* zincblende BeTe, -1% uniaxial strain along [111]: PBEsol on HSE06 bands with spin–orbit coupling electron mobility averaged over all directions at 300 K 465.5 cm²/(V s), electron mobility parallel to the applied stress at 300 K 428.6 cm²/(V s), mean electron mobility transverse to the applied stress at 300 K 484.0 cm²/(V s), direction-averaged hole drift mobility at 300 K 873.5 cm²/(V s), μp (∥ stress, 300 K) 1416 cm²/(V s), mean transverse hole mobility μh (⊥ loading axis, T = 300 K) 602.4 cm²/(V s) [experiment: unstrained BeTe (zincblende, F-43m): hole mobility = 20 cm²/(V s) (298 K)]
* Cu6NiS7 (P3m1, no. 156): DFT (r2SCAN) highest magnetic moment on any atom 1.04 Bohr magnetons, magnetic energy difference ΔE = E_other − EFM (lowest-energy other order) -12 meV per magnetic atom
* NaScO2 (I41/amd): DFT (r2SCAN) net spin moment 0.0 μ_B/atom
* Al2CoMn (I4/mmm, no. 139): DFT (r2SCAN) ΔHf -0.4 eV/atom
* scheelite-type MoO4Sr (I41/a, no. 88): DFT (PBEsol) cell volume per atom 14 Å³/atom [experiment: volume = 14.55 Å³/atom (diffraction)]
* LaMn7O12 (Im-3): DFT (r2SCAN) ΔHf -2.3 eV/atom
* dolomite CaMg(CO3)2 (R-3): DD-r2SCANH calculated electronic band gap 9.8 eV
* P2S8 (C2/c): r2SCAN+D4 ρ_calc 2.18 g/cm^3, formation energy with respect to competing phases 88 meV per atom
* Ba2CoInO5 (Imma, no. 74): r2SCAN+U ΔHf -2.3 eV/atom
* Mg- and Ge-doped GaN (N_Mg = 10^17.8 cm⁻³, N_Ge = 10^17.45 cm⁻³, T_growth = 1100 °C, anion share = 1): HSE (33% exact exchange) acceptor level measured from the valence-band edge 0.461 eV
* ordered In0.5Ga0.5S (P-1, no. 2): DFT (r2SCAN) conduction-band effective mass 0.39 m₀
* K3NiSbO5 (C2/m): DFT (r2SCAN) (remark: the magnetic order is undecided) highest magnetic moment on any atom 1.65 Bohr magnetons, spontaneous magnetization 0.17 T, magnetic energy difference ΔE = E_other − EFM (lowest-energy other order) 0.0 meV per magnetic atom
* Mg3Mn4O8 (R-3m, no. 166): r2SCAN+rVV10 cell volume per atom 10 Å³/atom
* Ir3Rh (I4/mmm): DFT (PBE) N(E) within ~0.4 eV of EF 1.013 states/eV per atom
* H2O4Sr2 (C2/m, no. 12): r2SCAN+rVV10 ρ_calc 3.90 g/cm^3, formation energy with respect to competing phases 24 meV per atom, cohesion energy 4.54 eV/atom
* AgBa5Sb3 (P63/mcm, no. 193): DFT (r2SCAN) ρ_calc 5.38 g/cm^3, formation energy with respect to competing phases 21 meV per atom, cohesion energy 3.41 eV/atom
* Bi2CsF7 (C2/c, no. 15): DFT (r2SCAN) STH binding energy 1.16 eV, separation between the STH level and the top of the valence band 2.75 eV, self-trapped hole (STH) migration energy 0.37 eV
* Na4Se4Si (P-421c, no. 114): DFT (r2SCAN) ΔHf -1.1 eV/atom
* Cd3MnNaP3 (R3m, no. 160): r2SCAN+rVV10 ρ_calc 4.92 g/cm^3, formation energy with respect to competing phases 43 meV per atom, cohesion energy 2.72 eV/atom
* B2FeIr5Mg2 (P4/mbm, no. 127): DFT (r2SCAN) highest magnetic moment on any atom 3.26 Bohr magnetons, spontaneous magnetization 0.00 T, absolute spin polarisation at the Fermi level 0.0 %, magnetic energy difference ΔE = E_other − EFM (lowest-energy other order) -26 meV per magnetic atom
* rhombohedral YOF (R-3m), at 10 GPa: SevenNet-0 (machine-learned potential) (remark: without LO-TO splitting) highest Γ-point phonon frequency 480 cm-1
* PSSc (Pnma, no. 62), (103) surface plane: DFT (r2SCAN) surface formation energy 0.8 J/m^2
* Cu3F12Rb2Sc (P1, no. 1): a test of r2SCAN's magnetic order (no splitting calculated) average altermagnetic splitting ⟨ΔE⟩ from HSE06 0.000 eV
* FeSi-type AlPt, at 6 GPa: DFT (PBE) calculated electronic band gap 0.0 eV [experiment: AlPt (cubic chiral B20 (FeSi type), P213) at ambient pressure: band gap = 0 eV (metallic, no gap)]